{"compound": "PdNiAgIn2", "space_group": "P3m1", "system": "at 8 GPa", "method": "LAK", "cell volume per atom [Å³/atom]": 18.2}
{"compound": "beryllonite (sodium beryllium phosphate)", "experimental value": "volume = 10.74 Å³/atom (diffraction)", "method": "PBE+D3", "cell volume per atom [Å³/atom]": 10.7}
{"compound": "GaVSe3", "space_group": "Pnma", "method": "DFT-r2SCAN", "cell volume per atom [Å³/atom]": 24.3}
{"compound": "NpSi3", "space_group": "P4/mmm", "system": "+2.4% biaxial strain parallel to (001)", "method": "OFR2", "cell volume per atom [Å³/atom]": 16.4}
{"compound": "Li2CdSiTe2Se2", "space_group": "C2", "method": "DFT-HSE06", "cell volume per atom [Å³/atom]": 27.0}
{"compound": "K2MnP2S6", "space_group": "P21/c", "method": "r²SCAN+rVV10", "cell volume per atom [Å³/atom]": 24.1}
{"compound": "La2HgO2S2", "space_group": "P42/nmc", "method": "DFT-r2SCAN", "cell volume per atom [Å³/atom]": 20.8}
{"compound": "6H-SiC", "space_group": "P63mc", "system": "started as P63mc", "experimental value": "volume = 10.36 Å³/atom (6-layer polytype, diffraction)", "method": "MACE-MPA-0 (machine-learned potential)", "cell volume per atom [Å³/atom]": 10.6}
{"compound": "RbBa2P5O15", "space_group": "Pc", "experimental value": "volume = 14.94 Å³/atom (173 K, diffraction)", "method": "r²SCAN+D3", "cell volume per atom [Å³/atom]": 14.9}
{"compound": "ordered Sn0.125Si0.875C", "space_group": "R3m", "system": "+1% biaxial strain parallel to (0001)", "method": "PET-MAD-S 1.6 (machine-learned potential)", "cell volume per atom [Å³/atom]": 11.3}
{"compound": "yttrium sulfide (Y2S3)", "space_group": "Fddd", "system": "-2% biaxial strain parallel to (001)", "experimental value": "unstrained Y2S3 (P21/m): volume = 23.57 Å³/atom (293 K, diffraction)", "method": "DFT-PBEsol", "cell volume per atom [Å³/atom]": 24.3}
{"compound": "rhodium monoarsenide (RhAs)", "space_group": "Pnma", "experimental value": "volume = 15.09 Å³/atom (diffraction)", "method": "PET-OMat-S (machine-learned potential)", "cell volume per atom [Å³/atom]": 15.9}
{"compound": "Y6CP2Se3", "space_group": "C2/m", "method": "DFT-r2SCAN", "cell volume per atom [Å³/atom]": 22.4}
{"compound": "LiNiCr4Se8", "space_group": "F-43m", "method": "DFT-r2SCAN", "cell volume per atom [Å³/atom]": 20.3}
{"compound": "SrCa2In2As4", "space_group": "P1", "system": "ordered, space group P1", "method": "PET-OMAD-S (machine-learned potential)", "cell volume per atom [Å³/atom]": 28.0}
{"compound": "CsCdSbS3", "space_group": "P21/m", "method": "r²SCAN+rVV10", "cell volume per atom [Å³/atom]": 31.2}
{"compound": "potassium trichlorocuprate(I) (K2CuCl3)", "space_group": "Pnma", "method": "r²SCAN+rVV10", "cell volume per atom [Å³/atom]": 24.9}
{"compound": "Ba2Ca3Si2N6", "space_group": "C2/c", "method": "DFT-r2SCAN", "cell volume per atom [Å³/atom]": 16.2}
{"compound": "NbMoIr6", "space_group": "P-6m2", "method": "DFT-r2SCAN", "cell volume per atom [Å³/atom]": 14.6}
{"compound": "BaMg2LaMn", "space_group": "P4/mmm", "method": "BEEF-vdW", "cell volume per atom [Å³/atom]": 31.0}
{"compound": "Sr2NiIrO6", "space_group": "I4/m", "method": "DFT-r2SCAN", "cell volume per atom [Å³/atom]": 12.1}
{"compound": "Ni2WTe2", "space_group": "Pnma", "method": "DFT-r2SCAN", "cell volume per atom [Å³/atom]": 20.2}
{"compound": "wurtzite gallium arsenide", "system": "-1.5% biaxial strain parallel to (11-20)", "experimental value": "unstrained GaAs (F-43m): volume = 22.59 Å³/atom (diffraction)", "method": "DFT-PBEsol", "cell volume per atom [Å³/atom]": 22.2}
{"compound": "ordered ScTe0.5S0.5", "space_group": "R3m", "system": "+1% biaxial strain parallel to (10-10)", "method": "DFT-r2SCAN", "cell volume per atom [Å³/atom]": 21.5}
{"compound": "CeAgOTe", "space_group": "P4/nmm", "method": "DFT-r2SCAN", "cell volume per atom [Å³/atom]": 21.9}
{"compound": "hexacelsian (barium aluminosilicate)", "space_group": "P-3", "experimental value": "BaAl2Si2O8 (P21/c): volume = 14.35 Å³/atom (diffraction)", "method": "AM05", "cell volume per atom [Å³/atom]": 14.8}
{"compound": "Zr5TaRu8Ga2", "space_group": "P2/m", "system": "+0.8% biaxial strain parallel to (100)", "method": "DFT-PBEsol", "cell volume per atom [Å³/atom]": 16.0}
{"compound": "TiSnCl6", "space_group": "C2/m", "method": "r²SCAN+rVV10", "cell volume per atom [Å³/atom]": 25.9}
{"compound": "LiHoO2", "space_group": "P21/c", "method": "DFT-r2SCAN", "cell volume per atom [Å³/atom]": 12.7}
{"compound": "VCo4Ge6", "space_group": "I-42m", "method": "PET-OMat-S (machine-learned potential)", "cell volume per atom [Å³/atom]": 14.7}
{"compound": "NbRuIrCu", "space_group": "Pmmm", "method": "vdW-DF-C09", "cell volume per atom [Å³/atom]": 14.0}
{"compound": "Fe5(PO4)4", "space_group": "P-1", "method": "r²SCAN+U", "cell volume per atom [Å³/atom]": 11.5}